Computed values

beta-cristobalite SiO2 in I-42d, -1% uniaxial strain along [110] by HSE => theoretical direct gap Eg,dir 7.719 eV; vs measured: unstrained SiO2 (P42/mnm): optical gap 8.75 eV (single crystal, 290 K, optical absorption threshold)
monoclinic ordered Hf0.25Ti0.75S2 in C2/m by HSE => theoretical direct gap Eg,dir 0.374 eV